DFT results

BeSO4 (I-4) by GW (G0W0 from PBE) → calculated E_g^dir 10.52 eV
PtUO4 (C2/m), temperature: 600, doping: 20 by a constant relaxation time in r²SCAN with spin-orbit coupling → Seebeck coefficient at 600 K and an electron concentration of 10²⁰ cm⁻³ in the constant relaxation time approximation -441 μV/K, CRTA Seebeck coefficient α at a p-type carrier density of 10²⁰ cm⁻³ and 600 K 363 μV/K
Y2RuPd (Fm-3m), (331) face by PBE → surface energy 1.35 J/m^2
half-Heusler YNiSb, +2.4% biaxial strain in the (001) plane by WC (remark: doubtful: the gap is so narrow that the bands may be crossed or inverted) → calculated E_g^dir 1.077 eV
Cs3Co2Fe3O10 (P2_12_12) by r²SCAN linear response → Weiss temperature from linear-response exchange parameters -1871 K
Ir5Zn2GeB2 (Pmmm) by r2SCAN → ΔE_f -0.20 eV/atom
Tl-1201 (TlSr2CuO5) (P4/mmm) by r2SCAN → density ρ 7.11 g/cm³, E_coh per atom 4.44 eV/atom, DOS at the Fermi level 0.32 per eV per atom
InCuO2 (R-3m), on the lattice of LaCuO2 by PBEsol → calculated bandgap energy 0.00 eV
Li2Ca4O5 (P-3m1) by r2SCAN → ΔE_f -2.87 eV/atom
AgBiTi2O6 (R3) by HSE06 → calculated bandgap energy 3.80 eV
Li17Sr6Si6 (Fm-3m) by r2SCAN → ΔE_f -0.29 eV/atom
ZrVSi (P4/nmm) by r2SCAN → volume 16.3 Å³/atom; vs measured: volume 16.41 Å³/atom (diffraction)
Na2Au3Si (R-3m) by anisotropic Eliashberg theory in PBEsol → superconducting transition temperature from anisotropic Eliashberg theory 0.9 K
RbNaPb2Te3 (R3m) by r2SCAN → volume 37.0 Å³/atom
CaMnO2 (R-3m) by HSE06 → calculated lowest direct bandgap 4.23 eV, density ρ 4.31 g/cm³
CsCuZrSe3 (Cmcm) by r²SCAN+rVV10 → density ρ 5.51 g/cm³, E_compound − E_competing phases -89 meV/atom, E_coh per atom 4.52 eV/atom